{"compound": "wurtzite MgSe", "space_group": "P63mc", "system": "+2% equibiaxial strain in (0001)", "method": "PBEsol", "remark": "without LO-TO splitting", "top zone-centre optical mode [cm^-1]": 275}
{"compound": "NaIOF2", "space_group": "Cmcm", "method": "r2SCAN", "remark": "without LO-TO splitting", "top zone-centre optical mode [cm^-1]": 565}
{"compound": "LaTiTaO6", "space_group": "Cm", "method": "r2SCAN+rVV10", "remark": "without LO-TO splitting", "top zone-centre optical mode [cm^-1]": 803}
{"compound": "MoNbTaP3", "space_group": "P-6", "method": "PBEsol", "remark": "without LO-TO splitting", "top zone-centre optical mode [cm^-1]": 396}
{"compound": "ZrCuNaS3", "space_group": "Cmcm", "method": "r2SCAN+rVV10", "remark": "without LO-TO splitting", "top zone-centre optical mode [cm^-1]": 335}
{"compound": "NbRuAgAl", "space_group": "I-4m2", "method": "PET-OMat-S (machine-learned potential)", "remark": "without LO-TO splitting", "top zone-centre optical mode [cm^-1]": 278}
{"compound": "SnAg", "space_group": "P-3m1", "method": "PBEsol", "remark": "without LO-TO splitting", "top zone-centre optical mode [cm^-1]": 152}
{"compound": "rock-salt YS", "space_group": "Fm-3m", "system": "+1% uniaxial strain along [110]", "method": "r2SCAN", "remark": "without LO-TO splitting", "top zone-centre optical mode [cm^-1]": 291}
{"compound": "zincblende SiC", "method": "Tersoff (force field)", "remark": "without LO-TO splitting", "top zone-centre optical mode [cm^-1]": 990, "measured": "highest zone-centre phonon = 797.5 cm⁻¹ (3C (zinc blende), 292 K, FTIR reflectance)"}
{"compound": "Ni3PdGe4", "space_group": "Pm", "method": "PET-OMat-S (machine-learned potential)", "remark": "without LO-TO splitting", "top zone-centre optical mode [cm^-1]": 263}
{"compound": "ZnLa", "space_group": "Pm-3m", "method": "PBEsol", "remark": "without LO-TO splitting", "top zone-centre optical mode [cm^-1]": 123}
{"compound": "GaSb", "system": "+1% equibiaxial strain in (001)", "method": "PBEsol", "remark": "without LO-TO splitting", "top zone-centre optical mode [cm^-1]": 217, "measured": "unstrained GaSb (zinc blende, F-43m): highest zone-centre phonon = 225.6 cm⁻¹ (Raman scattering)"}
{"compound": "arsenopyrite-type FeSbS", "method": "r2SCAN", "remark": "without LO-TO splitting", "top zone-centre optical mode [cm^-1]": 413}
{"compound": "WCaO4", "space_group": "I41/amd", "method": "PBEsol", "remark": "doubtful; without LO-TO splitting", "top zone-centre optical mode [cm^-1]": 960, "measured": "WCaO4 (scheelite, I41/a): highest zone-centre phonon = 912 cm⁻¹ (quoted from earlier observation)"}
{"compound": "calcite (CaCO3)", "method": "PBEsol", "remark": "without LO-TO splitting", "top zone-centre optical mode [cm^-1]": 1432, "measured": "CaCO3 (calcite, R-3c): highest zone-centre phonon = 1440 cm⁻¹ (powder, film, micro-Raman)"}
{"compound": "half-Heusler SnCoTa", "method": "PBEsol", "remark": "without LO-TO splitting", "top zone-centre optical mode [cm^-1]": 263}